First-principles data

a Pourbaix diagram (r2SCAN, with tabulated energies of ions and oxides) predicts that ordered Ag<sub>2</sub>Hg<sub>0.125</sub>Cd<sub>0.875</sub>SiS<sub>4</sub> (Cm) (pH: 7) has an aqueous decomposition free energy ΔG<sub>pbx</sub> at 1.23 V and pH 7 of 4.20 eV atom⁻¹, a fraction of atoms, not counting oxygen and hydrogen, that pass into solution or the gas phase at pH 7 and a potential of 1.23 V of 100 % and a volume of oxygen-bearing solid decomposition products relative to the original volume at 1.23 V and pH 7 of 0.0.